Simulation summary

Formula, Space group, Case, Theory, Computed bandgap energy [eV], experimental value
P2 Pd3 S8, "P-3m1, trigonal", after r2SCAN+rVV10 structural relaxation, PBE0, 3.3, band gap = 2.12 eV